Computed values

[a Pourbaix diagram (r2SCAN, with tabulated energies of ions and oxides)] Mg6B14O26(SO4) in F23, pH: 7: driving force to decompose in water at pH 7 and 1.23 V = 0.20 eV per atom, share of its atoms other than O and H that dissolve or leave as gas at pH 7 and 1.23 V = 100 %, volume of the solids with oxygen that it turns into at pH 7 and 1.23 V, over its own = 0.0